DFT results

We ran r2SCAN+rVV10 shifted to the HSE06 gap on UCr$_2$Rb$_2$S$_6$ (C2/m, no. 12) and found that its refractive index at 589 nm (perpendicular to the ab plane) is 2.23, its refractive index at 589 nm (along b) is 2.62 and its refractive index at 589 nm (along a) is 2.73.
We ran DFT (r2SCAN) on WC-type NbN and found that its volume is 10.9 Å³ per atom. Experimentally, it has a volume of 10.44 Å³/atom (diffraction).
When Be4SO3 (Amm2) is calculated with DFT (r2SCAN), the lowest optical phonon at the zone centre (negative if imaginary) is 143.5 cm⁻¹, the mean electronic relative permittivity is 3.650 and the long-wavelength refractive index (mean over directions) is 1.911.
We ran TM on AlGa$_2$P$_3$ (I-4m2, no. 119) (+0.75% isotropic strain within the (001) plane) and found that its energy relative to the unstrained cell is 0.719 meV/atom and its mean in-plane stress, positive in tension is 0.917 GPa.
We ran WC on GaCa$_3$O (Pm-3m, no. 221) (+0.8% isotropic strain within the (001) plane) and found that its density of states within about 0.2 eV of the Fermi level is 0.724 states/eV per atom.
We ran r2SCAN+rVV10 on HfCsCl$_5$ (Immm, no. 71) and found that its mean electron mass is 1.40 electron masses.
When fcc Pd(110)/fluorite ThO$_2$(111) is calculated with r2SCAN+rVV10 with HSE06 band edges (remark: this method failed a lab check: a barrier's change between two metals on one substrate), the electron barrier is 2.94 eV and the hole barrier is 3.09 eV.
We ran LAK on Mo$_2$ZrSiC$_4$ (P3m1, no. 156) (+1% isotropic strain within the (11-20) plane) and found that its density of states within about 0.2 eV of the Fermi level is 0.308 states/eV per atom.